When tetragonal Pt2YCa (No. 123) (uniaxial [001] strain of -1.5%) is calculated with DFT (PBEsol), the min. optical phonon freq. at Γ (imag. as negative) is 75.24 cm⁻¹.
We ran MACE-MPA-0 (machine-learned potential) on Cu2GaIn3 (P-4m2) and found that its min. optical phonon freq. at Γ (imag. as negative) is 51.80 cm⁻¹.
When tetragonal VAg2CdS4 (No. 82) is calculated with DFT (PBEsol), the min. optical phonon freq. at Γ (imag. as negative) is 34.82 cm⁻¹.
We ran rVV10 on trigonal Sn2ZrSe4Te2 (No. 156) (-0.75% (0001) biaxial strain) and found that its min. optical phonon freq. at Γ (imag. as negative) is 15.05 cm⁻¹.
When rhombohedral Mo2Al2WC5 (No. 160) is calculated with PET-OMAD-S (machine-learned potential), the min. optical phonon freq. at Γ (imag. as negative) is 34.42 cm⁻¹.
We ran DFT (r2SCAN) on cubic Cu2LiSi (No. 225) and found that its min. optical phonon freq. at Γ (imag. as negative) is 137.5 cm⁻¹, its dimensionless electron–phonon coupling λ_el-ph is 0.281 and its conduction-electron mean free path at 300 K is 18.50 nm.
When rhombohedral Al4PbSb4S (No. 160) is calculated with PET-OMat-S (machine-learned potential), the min. optical phonon freq. at Γ (imag. as negative) is 19.76 cm⁻¹.
We ran DFT (PBEsol) on FeB-type hafnium monosilicide (+1.12% shear, axes [010] and [100]) and found that its min. optical phonon freq. at Γ (imag. as negative) is 110.4 cm⁻¹.
We ran PET-OMat-S (machine-learned potential) on orthorhombic Cu3Ni4Co (No. 35) and found that its min. optical phonon freq. at Γ (imag. as negative) is 124.8 cm⁻¹.
We ran hybrid DFT (HSE06) on trigonal InHgRbF6 (No. 149) and found that its min. optical phonon freq. at Γ (imag. as negative) is 49.94 cm⁻¹.
When trigonal ordered CsLaS0.5Se1.5 (No. 156) (-0.75% (0001) biaxial strain) is calculated with DFT (PBEsol), the min. optical phonon freq. at Γ (imag. as negative) is 32.34 cm⁻¹, the mean electronic dielectric constant ε_∞ is 5.405, the isotropically averaged refractive index n(λ → ∞) is 2.325 and the optical anisotropy Δn (n_e − n_o) is -0.197.
When hexagonal InCuTi (No. 186) (in the HfCuIn lattice) is calculated with DFT (r2SCAN), the min. optical phonon freq. at Γ (imag. as negative) is 80.47 cm⁻¹.
We ran DFT (r2SCAN) on Ruddlesden-Popper Sr2TiO4 (I4/mmm) (+1.2% shear strain between [110] and [001]) and found that its min. optical phonon freq. at Γ (imag. as negative) is 117.4 cm⁻¹, its mean electronic dielectric constant ε_∞ is 4.549 and its isotropically averaged refractive index n(λ → ∞) is 2.133. When unstrained Sr2TiO4 (I4/mmm) is measured, the electronic permittivity is 4.5 (powder, infrared reflectivity fit).
When orthorhombic Sn2CdPbSe4 (No. 47) (+3.38% shear, axes [100] and [010]) is calculated with N12, the min. optical phonon freq. at Γ (imag. as negative) is -57.06 cm⁻¹.
We ran hybrid DFT (HSE06) on cubic FeBa2H6 (No. 225) and found that its min. optical phonon freq. at Γ (imag. as negative) is 105.4 cm⁻¹.
When triclinic ordered YAl0.75Ga0.25O3 (No. 2) is calculated with SevenNet-0 (machine-learned potential), the min. optical phonon freq. at Γ (imag. as negative) is 108.6 cm⁻¹.
We ran DFT (PBEsol) on tetragonal Pt4Ru (No. 87) and found that its min. optical phonon freq. at Γ (imag. as negative) is 115.0 cm⁻¹.
We ran MACE-MPA-0 (machine-learned potential) on tetragonal PbPt6Cr (No. 123) and found that its min. optical phonon freq. at Γ (imag. as negative) is 52.61 cm⁻¹.
We ran DFT (PBEsol) on trigonal Ti2TaN3 (No. 157) and found that its min. optical phonon freq. at Γ (imag. as negative) is -88.22 cm⁻¹.
When monoclinic cadmium metatantalate (CdTa2O6) (No. 12) is calculated with r²SCAN+D3(BJ), the min. optical phonon freq. at Γ (imag. as negative) is 84.44 cm⁻¹, the mean electronic dielectric constant ε_∞ is 4.140 and the isotropically averaged refractive index n(λ → ∞) is 2.035.
When trigonal RhLiS2 (No. 164) (+4.5% shear, axes [0001] and [1-100]) is calculated with DFT (r2SCAN), the min. optical phonon freq. at Γ (imag. as negative) is 136.8 cm⁻¹, the mean electronic dielectric constant ε_∞ is 11.67 and the isotropically averaged refractive index n(λ → ∞) is 3.416.
We ran HISS on rhombohedral HfZn2SiO6 (No. 146) and found that its min. optical phonon freq. at Γ (imag. as negative) is 64.69 cm⁻¹.
When delafossite copper indium oxide (No. 166) (+3.6% shear, axes [0001] and [1-100]) is calculated with SevenNet-0 (machine-learned potential), the min. optical phonon freq. at Γ (imag. as negative) is 108.8 cm⁻¹.
When trigonal CV2 (No. 164) is calculated with PET-OMat-S (machine-learned potential), the min. optical phonon freq. at Γ (imag. as negative) is 224.8 cm⁻¹.
We ran r²SCAN+D3(BJ) on tetragonal ordered AuBr0.5I0.5 (No. 113) and found that its min. optical phonon freq. at Γ (imag. as negative) is 19.52 cm⁻¹.
When trigonal Zn2LuSrSi2 (No. 164) is calculated with DFT (PBEsol), the min. optical phonon freq. at Γ (imag. as negative) is 92.84 cm⁻¹, the phonon-limited basal-plane resistivity at 300 K is 30.69 μΩ-cm, the phonon-induced electrical resistivity in the c direction at 300 K is 178.9 μΩ-cm, the dimensionless electron–phonon coupling λ_el-ph is 0.409 and the conduction-electron mean free path at 300 K is 4.621 nm.
When trigonal ordered HfS0.5SeTe0.5 (No. 156) is calculated with rVV10, the min. optical phonon freq. at Γ (imag. as negative) is 17.43 cm⁻¹.
We ran DFT (PBEsol) on trigonal ordered ZnS0.5Se0.5 (No. 156) (at p = 2 GPa) and found that its min. optical phonon freq. at Γ (imag. as negative) is 56.66 cm⁻¹, its orientation-averaged phonon thermal conductivity at 300 K is 19.09 W m⁻¹ K⁻¹, its lattice thermal conductivity κ_⊥ (normal to c) at 300 K is 19.58 W m⁻¹ K⁻¹, its c-axis lattice thermal conductivity at 300 K is 18.11 W m⁻¹ K⁻¹ and its average lattice thermal conductivity of the isotopically pure crystal at 300 K is 20.04 W m⁻¹ K⁻¹.
When beta-molybdenum monoboride (+3.6% (100) biaxial strain) is calculated with HSEsol, the min. optical phonon freq. at Γ (imag. as negative) is 184.5 cm⁻¹.
We ran DFT (PBEsol) on tetragonal PbTa2 (No. 139) (-1.2% (110) biaxial strain) and found that its min. optical phonon freq. at Γ (imag. as negative) is 118.7 cm⁻¹.
We ran N12 on cubic SnAgAu (No. 216) and found that its min. optical phonon freq. at Γ (imag. as negative) is 106.2 cm⁻¹.
When rhombohedral Zn2RbBO3Cl2 (No. 155) (at p = 3 GPa) is calculated with DFT (PBEsol), the min. optical phonon freq. at Γ (imag. as negative) is 26.50 cm⁻¹, the mean electronic dielectric constant ε_∞ is 2.689, the isotropically averaged refractive index n(λ → ∞) is 1.640 and the optical anisotropy Δn (n_e − n_o) is -0.027.